Simulation summary

r²SCAN gives monoclinic La5 Mo2 O12 (C2/m) a compression modulus of 145 GPa.

SevenNet-l3i5 (machine-learned potential) predicts that Cs2ZnCl3F2 (Amm2) has a compression modulus of 11 GPa.

PET-OMat-S (machine-learned potential) predicts that rhombohedral C8 Mo1 Si4 Ti3 (R3m) has a compression modulus of 180 GPa.

r²SCAN gives hexagonal Cu6 In1 Sn1 (P6̄m2) a compression modulus of 124 GPa.

r²SCAN gives rhombohedral Ge3 Os4 Si1 (R3) a compression modulus of 202 GPa.

r²SCAN predicts that orthorhombic Nb3 Pd1 Ti4 (Pmmm) has a compression modulus of 134 GPa.

B3LYP predicts that beta-potassium sulfate has a compression modulus of 27 GPa.

r²SCAN predicts that monoclinic O9 Si4 Sn1 (C2) has a compression modulus of 130 GPa.

SevenNet-0 (machine-learned potential) predicts that orthorhombic Mo1 Pb1 V2 (Ama2) has a compression modulus of 157 GPa.

r²SCAN gives tetragonal Co1 Ti4 (I4/m) a compression modulus of 122 GPa.

SevenNet-0 (machine-learned potential) gives Cs2Li4BiSb (Pmm2) a compression modulus of 12 GPa.

PET-MAD-S 1.6 (machine-learned potential) gives rhombohedral Ag3 Li4 Rh1 (R3̄m) a compression modulus of 56 GPa.

r²SCAN predicts that orthorhombic Fe1 Ge4 Sm2 (Amm2) has a compression modulus of 82 GPa.

In the lab, Mg2Sn (Fm-3m) shows a bulk modulus of 41.3 GPa (single crystal, from measured single-crystal elastic constants). r²SCAN+rVV10 gives cubic magnesium stannide a compression modulus of 47 GPa.

r²SCAN predicts that trigonal Al2 Sc1 Si2 (P3̄m1) has a compression modulus of 87 GPa.

r²SCAN predicts that Hf2Zr2Co2In5 (P2/m) has a compression modulus of 102 GPa.

r²SCAN+rVV10 predicts that rhombohedral Sb4 Te3 (R3̄m) has a compression modulus of 34 GPa.

r²SCAN predicts that trigonal Mg1 O8 Zn7 (P3m1) has a compression modulus of 147 GPa.

r²SCAN predicts that tetragonal Au1 P4 Sn5 (I4/mmm) has a compression modulus of 79 GPa.

r²SCAN+rVV10 gives In2Se5 (C2/m) a compression modulus of 23 GPa.

r²SCAN+rVV10 predicts that monoclinic C₇H₆CoN₄ (C2/c) has a compression modulus of 20 GPa.

PET-OMAD-S (machine-learned potential) predicts that tetragonal Mg1 Ni2 Ta1 (P4/mmm) has a compression modulus of 105 GPa.

r²SCAN predicts that tetragonal Cu1 Sn4 (I4/mmm) has a compression modulus of 61 GPa.

r²SCAN predicts that KPrP4O12 (P21) has a compression modulus of 47 GPa.

r²SCAN gives Mn13Ge2 (P-1) a compression modulus of 80 GPa.

r²SCAN gives orthorhombic Cu2 S3 Si1 (Fdd2) a compression modulus of 88 GPa.

r²SCAN predicts that hexagonal B1 Mn1 V1 (P6̄2m) has a compression modulus of 303 GPa.

PET-MAD-S 1.6 (machine-learned potential) gives hexagonal Ba1 Ca1 Ge2 Hg2 (P6̄m2) ((2+2) SL) a compression modulus of 46 GPa.

r²SCAN+U predicts that tetragonal SrCuO₂ has a compression modulus of 123 GPa.

r²SCAN+rVV10 gives orthorhombic Al2 Ga1 Ge1 Pr2 (Pmm2) a compression modulus of 76 GPa.

r²SCAN gives tetragonal Ag1 Ga3 Pd4 Sr2 (P4̄m2) a compression modulus of 86 GPa.

r²SCAN gives orthorhombic As2 Cr1 Ti1 (Pmma) a compression modulus of 106 GPa.